Formula; Space group; System; Theory; Remark; Result; measured
PaPbNS2; P4/nmm, no. 129; -; HSE06 hybrid DFT; -; "computed Eg^dir 1.28 eV; bandgap calculated with spin–orbit coupling (SOC) 1.17 eV; computed lowest direct energy gap with spin–orbit effects 1.17 eV"; -
SnxTi1−xO2 (x = 0.881); P42/mnm, no. 136; random solid solution; r2SCAN meta-GGA; -; "average tin–oxygen nearest-neighbour (NN) separation 2.06 Å; average titanium–oxygen nearest-neighbour (NN) separation 1.98 Å"; -
tetragonal InGaP2(001) [zincblende (100)] covered by cubic InP(100), coincidence cell 4; -; -; r2SCAN+rVV10; not checked against measurements; "valence band offset ΔEv (positive if lower in InGaP2) -0.03 eV; conduction band offset ΔEc (positive if lower in InGaP2) -0.36 eV"; -
Sc6CO5; C2/m, no. 12; -; r2SCAN meta-GGA; -; "elastic shear modulus 127 GPa; Young's modulus E 309 GPa; Poisson's coefficient ν 0.22; ρ 4.44 g/cc; bulk modulus 184 GPa; elastic anisotropy index Aᵁ 0.09"; -
amorphous Hf90Al10 oxynitride with 45% N; -; -; r2SCAN+rVV10; a learned potential made the glass; "300 K min. thermal conductivity (Cahill-Pohl) 0.92 W/(m·K); high-T Cahill-Watson-Pohl minimum thermal conductivity 1.0 W/(m·K); longitudinal sound velocity vl 4.96 km s⁻¹; shear-wave velocity VS 2.54 km s⁻¹"; -
MoN2; P63/mmc, no. 194; C atom occupying a N lattice site (CN); HSE06 hybrid DFT; -; "E(0/-1) - E_VBM 0.03 eV; E_CBM - E(0/-1) 1.55 eV"; -
ZrAg2Cs2Se4; C222, no. 21; -; SevenNet-0+D3(BJ) (machine-learned potential); -; volume 31.2 Å3/atom; -
C49 TiSi2; Cmcm; -; GGA-PBEsol; -; volume 13.9 Å3/atom; TiSi2 (Fddd): volume = 14.14 Å³/atom (diffraction)
UCe2Tl2S6; C2/m, no. 12; -; HSE06 hybrid DFT; -; computed Eg^dir 2.52 eV; -
Fm-3m CaS(100) on I-42m Cu2CdGeSe4(001); -; -; r2SCAN+rVV10; -; "W_sep 0.677 J/m²; smallest cross-interface atomic separation 2.27 Å; interface dipole -0.835 eV"; -
LaAg2Al2; P4/nmm; -; r2SCAN meta-GGA; -; "interband ε2 at 0.5 eV 63; interband ε2 at 0.75 eV 39; interband ε2 at 1 eV 24; interband ε2 at 1.25 eV 20; interband ε2 at 1.5 eV 16; interband ε2 at 2 eV 15"; -
Zn4Pd4Ba3; I-43m, no. 217; -; r2SCAN meta-GGA; -; "minimum Pd–Zn interatomic distance 2.51 Å; minimum Ba–Zn interatomic distance 3.29 Å"; -
hexagonal MoN(10-11) grown on β-Mg2Si(111); -; -; r2SCAN+rVV10; -; "smallest cross-interface atomic separation 2.02 Å; interface dipole 0.95 eV"; -
Ca3C3Se; P1, no. 1; at 600 K; r2SCAN meta-GGA; -; "lattice thermal conductivity κL in the a direction 1.6 W/(m·K); phonon thermal conductivity along b 1.6 W/(m·K); κL along c 1.7 W/(m·K)"; -
Nb3ZrCa4N8; R-3m, no. 166; -; r2SCAN meta-GGA; -; "hyperbolic bandwidth 0.13 eV; interband ε2 averaged over 800–2500 nm 3.0"; -
Sr-åkermanite (MgSr2Si2O7); -; (101) face; r2SCAN meta-GGA; -; surface ionization potential (IP) 5.45 eV; -
Ba3Mg4O7; Immm; -; GGA-PBEsol; -; wavenumber of the lowest-lying optical phonon at the Brillouin zone centre (negative if imaginary) -278.4 1/cm; -
Co2Ir3; R-3m; -; r2SCAN meta-GGA; -; density of states at the Fermi energy 0.99 per eV per atom; -
SiB20P20; I41md, no. 109; -; r2SCAN meta-GGA; -; "ρ 2.96 g/cc; energy above the lowest-energy combination of other phases 15 meV/atom; atomisation energy per atom 5.24 eV per atom"; -
AlAuMoTi; Pmmm, no. 47; -; r2SCAN meta-GGA; -; density of states at the Fermi energy 0.58 per eV per atom; -
TaAg3S4; P-43m, no. 215; F atom occupying a S lattice site (FS), in the growth that favours it most; r2SCAN+rVV10 with HSE06 band edges; -; formation energy ΔEf with the Fermi level at the center of the bandgap 2.28 eV; -
alpha-LiUO6As; -; -; r2SCAN + spin-orbit coupling; -; "hole-band spin splitting 0.00 meV; valence-band spin-splitting coefficient α 0.00 eV Å; spin splitting of the conduction band 0.00 meV; conduction-band spin-splitting coefficient α 0.00 eV Å"; -
InPt5; P-62m, no. 189; +0.8% biaxial strain in the (0001) plane; r2SCAN meta-GGA; -; wavenumber of the lowest-lying optical phonon at the Brillouin zone centre (negative if imaginary) 58.12 1/cm; -
amorphous Al41Si32Ba27 oxynitride with 19% N; -; -; r2SCAN+rVV10; a learned potential made the glass; "mass density 3.727 g/cc; elastic modulus 83.600 GPa; average cation coordination number 4.964; average distance between bonded atoms 2.182 Å; formation energy E_f -2.810 eV per atom"; -